Calculations on MoO9P3 [Cc] with r2SCAN+U yield a Curie-Weiss temperature θ_CW of -0.40 K.

Calculations on HfTiMoO6 [P42nm] with r2SCAN+U yield a Curie-Weiss temperature θ_CW of -6.6 K.

Calculations on MoO5P [P-1] with r2SCAN+U yield a Curie-Weiss temperature θ_CW of -21 K. When MoO5P (P4/n) is measured, the Curie-Weiss temperature is -4 K (give or take 1, in the basal plane, from the magnetic susceptibility, on a single crystal).

With r2SCAN+U, we obtain for FeO8TlW2 [P-3m1] a Curie-Weiss temperature θ_CW of -7.2 K.

Calculations on CuMnO6Rh [C2/c] with r2SCAN yield a Curie-Weiss temperature θ_CW of -244 K.

With r2SCAN+U+rVV10, we obtain for BiCl8Co2Cs [R-3] a Curie-Weiss temperature θ_CW of -1.9 K.

With r2SCAN+U, we obtain for NiSnTeO6 [P-31c] a Curie-Weiss temperature θ_CW of -3.6 K.

Calculations on YWO4 [Cmmm] with r2SCAN+U yield a Curie-Weiss temperature θ_CW of 78 K.

Calculations on CuO7P2Sr [P2_1/c] with r2SCAN+U yield a Curie-Weiss temperature θ_CW of -1.4 K.

Calculations on AgCl6KTc [P-31c] with r2SCAN+rVV10 yield a Curie-Weiss temperature θ_CW of -37 K.

With r2SCAN+rVV10, we obtain for C2H6MnO6P2 [P-1] a Curie-Weiss temperature θ_CW of -3.0 K.

Calculations on V4GaAl [Cmmm] with r2SCAN (remark: The state that began with all its spins parallel has lost its moments, and lies 9.7 meV per spin above this order in r2SCAN, which is far less than parallel spins do in the model. So its spins don't follow the model, and none of these values can be relied on) yield a Curie-Weiss temperature θ_CW of -421 K.